Simulation summary

GaAl2P2As (space group Cm) | DFT-PBEsol (remark: doubtful) | electron band mass 0.33 m0
CsSnI3 (space group C2/m) | DFT (r2SCAN) | atomic volume 49.5 Å³/atom; vs measured: CsSnI3 (Pnma): volume = 43.59 Å³/atom (300 K, diffraction)
NbMoRhAl (space group P4mm) | PET-OMat-S (machine-learned potential) (remark: without LO-TO splitting) | ω_max(Γ) 314 cm-1
PdPt5Ge3 (space group Amm2) | DFT-PBEsol | a-axis lattice constant 3.448 Å | unit cell dimension b 11.75 Å | cell length c 6.711 Å | volumetric mass density 15.88 g/cc | average nearest-neighbor distance 2.498 Å | minimum nearest-neighbour distance 2.443 Å
rutile TaO2 (space group P42/mnm), (110) surface | DFT (r2SCAN) | γ_surf 1.27 J/m^2
Hf4CuSi4 (space group C2/m) | DFT (r2SCAN) | atomic volume 16.3 Å³/atom; vs measured: volume = 16.43 Å³/atom (296 K, diffraction)
KMoF4 (space group P4/mbm) | DFT-PBE | calculated minimum vertical gap between the valence and conduction bands 1.41 eV
OsO2 (space group P42/mnm) | PET-OMAD-S (machine-learned potential) (remark: without LO-TO splitting) | ω_max(Γ) 730 cm-1; vs measured: highest zone-centre phonon = 727 cm⁻¹ (rutile, B2g, highest of Raman-active modes only, Raman scattering)
beryllium carbonate (BeCO3) (space group R-3c) | hybrid DFT (HSE06) | magnetic moment per atom 0.00 μB per atom
ordered Ge0.5Si0.5P (space group P3m1) | r2SCAN+rVV10 | volumetric mass density 3.16 g/cc | formation energy ΔEcp relative to the most competing phases 56 meV/atom | cohesive energy of the solid 4.07 eV atom⁻¹
ordered In0.5Sc0.5N (space group P3m1) | PET-MAD-S 1.6 (machine-learned potential) | isotropic shear modulus μ (Hill approximation) 47.28 GPa | E_VRH 126.7 GPa | C11 221.4 GPa | C12 115.7 GPa | C13 106.0 GPa | C33 137.7 GPa
silver thiogallate (AgGaS2) (space group C222) | DFT (r2SCAN) | volumetric mass density 4.67 g/cc | formation energy ΔEcp relative to the most competing phases 15 meV/atom | cohesive energy of the solid 3.52 eV atom⁻¹; vs measured: AgGaS2 (I-42d): density = 4.58 g/cm³
ZnPS3 (space group C2/m), two-dimensional structure, 2 layers | PBE+D3(BJ) | cleavage energy 0.33 J/m^2
PdAc2O4(103) slab (space group I4/mmm) | DFT (r2SCAN) | work function φ 4.64 eV
VOCl2 (space group Imm2) | r2SCAN+U+rVV10 | volumetric mass density 3.07 g/cc | formation energy ΔEcp relative to the most competing phases -46 meV/atom; vs measured: VOCl2 (Immm): density = 2.88 g/cm³ (293 K, pycnometry)
NH4HPBr3 (space group P-1) | r2SCAN+D4 | volumetric mass density 2.70 g/cc
Cu3Au-type Pt3Sn, at 9 GPa | DFT (LDA) | calculated band-gap energy 0.00 eV
RbYSe2 (space group R-3m) | G0W0 with spin-orbit coupling | calculated band-gap energy 3.41 eV
PClO3 (space group P21) | vdW-DF3-opt2 | atomic volume 15.4 Å³/atom
KGaMo2O8 (space group P-3) | DFT (r2SCAN) | atomic volume 16.0 Å³/atom
ErSbTe3 (space group R3m) | r2SCAN+rVV10 | atomic volume 33.0 Å³/atom
TaVC (space group P3m1) | DFT (r2SCAN) | heat of formation -0.58 eV atom⁻¹
Pt3Ga7 (space group Im-3m), (321) surface | DFT (r2SCAN) | γ_surf 1.13 J/m^2
layered lithium niobite, -1.5% biaxial strain in the (0001) plane | DFT-PBEsol | energy difference ΔE with respect to the unstrained lattice 7.937 meV/atom | mean in-plane stress σ∥ (positive = tensile) -8.696 GPa
Cs2NaCoAs2 (space group C2/m) | DFT (r2SCAN) | magnetic moment per atom 0.00 μB per atom
ordered GaTe0.5Se0.5 (space group P3m1), two-dimensional structure, 4 layers | PBE+D3(BJ) | cleavage energy 0.34 J/m^2
B2NP (space group P3m1) | DFT-PBEsol (remark: doubtful: the gap is so narrow that the bands may be inverted) | orientationally averaged effective hole mass (harmonic average) 0.316 m0
YCuTe2 (space group P3m1) | r2SCAN+rVV10, averaged at 300 K | average effective mass of holes 0.44 m0
Ca2ZnGe (space group Fm-3m) | DFT (r2SCAN) | magnetic moment per atom 0.00 μB per atom
B1 hafnium nitride | DFT-PBEsol | electronic mean free path ℓ at 300 K 6.024 nm
ordered Hf0.6Ti0.4N (space group C2/m), C at the N position (site 1 of 3), 1 in 15 | DFT (r2SCAN) (remark: doubtful: it includes the strain energy of another functional's geometry) | substitution energy 1.22 eV
K2CoMnS4 (space group I-4) | DFT (r2SCAN) | atomic volume 24.1 Å³/atom